PET-OMat-S (machine-learned potential) gives PdS (space group P63/mmc) (on the lattice of NiS) (remark: without LO-TO splitting) a highest phonon wavenumber at q = 0 (without LO–TO splitting) of 322 cm^-1. As measured, unstrained PdS (tetragonal PdS, P42/m) has a highest zone-centre phonon of 400.1 cm⁻¹ (ceramic, 10 K, Raman scattering).
r2SCAN predicts that LiF (space group R3m) (remark: without LO-TO splitting) has a highest phonon wavenumber at q = 0 (without LO–TO splitting) of 660 cm^-1. As measured, LiF (Fm-3m) has a highest zone-centre phonon of 305.2 cm⁻¹.
PBEsol gives C11b Hf2Cu (remark: without LO-TO splitting) a highest phonon wavenumber at q = 0 (without LO–TO splitting) of 162 cm^-1.
r2SCAN gives Ta3HfC4 (space group I4/mmm) (remark: without LO-TO splitting) a highest phonon wavenumber at q = 0 (without LO–TO splitting) of 648 cm^-1.